First-principles data

We ran r2SCAN meta-GGA on LaPt4Ga in Cmmm and found that its PDOS(E_F) of lanthanum 5d orbitals per eV per atom of La is 0.24, its PDOS(E_F) of lanthanum 4f orbitals per eV per atom of La is 0.032, its PDOS(E_F) of platinum 5d orbitals per eV per atom of Pt is 0.20, its PDOS(E_F) of gallium 4s orbitals per eV per atom of Ga is 0.038 and its PDOS(E_F) of gallium 4p orbitals per eV per atom of Ga is 0.21.
When a-GeO2 on top of GaN is calculated with r²SCAN with hybrid band edges (remark: a learned potential made the glass), the valence band offset (VBO, barrier for holes from GaN into GeO2) is 2.41 eV.
We ran r2SCAN meta-GGA on carbon dioxide in P42/mnm (starting from the P41212 structure) (remark: doubtful: it includes the strain energy of another functional's geometry) and found that its E_f is -1.35 eV atom⁻¹.
When the InAs (110)–Er3Si5 interface is calculated with r2SCAN meta-GGA, the energy per unit interface area is -0.23 J/m^2.
When free holes in Mg2ScO2(BO3) in Pbam is calculated with HSE06 + SOC, the Seebeck coefficient at 900 K and a carrier concentration of 1e+18 cm⁻³ is 820 μV K⁻¹, the Seebeck coefficient at 900 K and a carrier concentration of 1e+19 cm⁻³ is 622 μV K⁻¹, the Seebeck coefficient at 900 K and a carrier concentration of 1e+20 cm⁻³ is 424 μV K⁻¹ and the Seebeck coefficient at 900 K and a carrier concentration of 1e+21 cm⁻³ is 232 μV K⁻¹.
When the AlP (001)–Y3Si5 interface is calculated with r2SCAN meta-GGA, the energy per unit interface area is 0.29 J/m^2.
When SrCa2Ag2Ge2 in R-3m is calculated with r2SCAN meta-GGA, the L* value is 76, the a* value is -3, the CIE 1976 b* coordinate is -2 and the C*_ab is 3.
When the (31-1) surface of Ba4ErRu3O12 in Cm (terminated by half a layer of O over Ba4ErRu3O4) is calculated with r2SCAN meta-GGA (remark: 4f levels left out), the isotropic surface stress f (tensile positive) is -0.4 N/m.
When Rb2Cd5As4 in Cmcm is calculated with r²SCAN+rVV10, the VB1–VB2 splitting is 0.00 eV.
When CeNi9Si2 in I41/amd is calculated with r2SCAN meta-GGA, the shear modulus μ is 78.8 GPa, the tensile modulus is 208 GPa, the Poisson's ratio is 0.32, the calculated density is 8.34 g/cm3, the bulk modulus (K) is 193 GPa and the universal anisotropic index is 0.02.
When Te incorporated on the Al site in non-crystalline Al40O60 is calculated with HSE06 hybrid DFT (remark: this method missed its lab check; a learned potential made the glass; only 3 of 6 sites gave a value; often inside a band), the std. dev. over sites, vertical level vs. VBM, +1 → +2 is 0.15 eV.
When CsMgAgTe2 in I-4m2 is calculated with PET-OMAD-S+D3(BJ) (machine-learned potential) (remark: without LO-TO splitting), the ω_max(Γ) is 262 cm-1.
We ran r²SCAN+rVV10 on C16H14CdN6 in P21/c and found that its electric field gradient (EFG) V_zz at cadmium nuclei is 10.0 ×10²¹ V/m² and its asymmetry parameter of the electric field gradient at Cd is 0.20.
When LiCu2Si in Fm-3m (under 20 GPa) is calculated with DFT-LDA, the mean atomic volume is 9.8 Å³/atom. Measurements on LiCu2Si (Fm-3m) at ambient pressure find a volume of 12.04 Å³/atom (diffraction).
We ran r2SCAN meta-GGA on MgZrN2 in Pnma (calculated at 300 K) and found that its lattice thermal conductivity along the a axis within a single 100 nm grain is 8.0 W/m·K, its lattice thermal conductivity along the b axis within a single 100 nm grain is 16 W/m·K and its intragranular κ_lat along the c axis (grain size 100 nm) is 6.1 W/m·K.
We ran HISS on ruthenium monosilicide in Immm and found that its lowest zone-center optical phonon frequency (negative if imaginary) is 202.4 cm-1.